compound & space group & functional & bulk modulus [GPa] & experiment \\
\hline
orthorhombic Ca$_2$HgF$_6$ & No. 71 & PET-MAD-S 1.6 (machine-learned potential) & 90 & - \\
hexagonal Sc$_6$RuGe$_2$ & No. 189 & DFT (r2SCAN) & 89 & - \\
Sb4SiS8 & F-43m & r²SCAN+rVV10 & 43 & - \\
Ag1 N1 Zr2 & Cmcm & DFT (r2SCAN) & 145 & - \\
tetragonal Ni$_5$Zn$_2$Si & No. 139 & DFT (r2SCAN) & 195 & - \\
tetragonal ZrSiS & No. 129 & PET-OMAD, Reuss's bound at 300 K, on a structure that the potential relaxed and DFT didn't & 127 & bulk modulus 141 GPa (tetragonal PbFCl-type, high-pressure synchrotron XRD) \\
Zr2PdNi3In2 & P-4m2 & DFT (r2SCAN) & 152 & - \\
AgCrP2S6 & P2/c & r²SCAN+rVV10 & 32 & - \\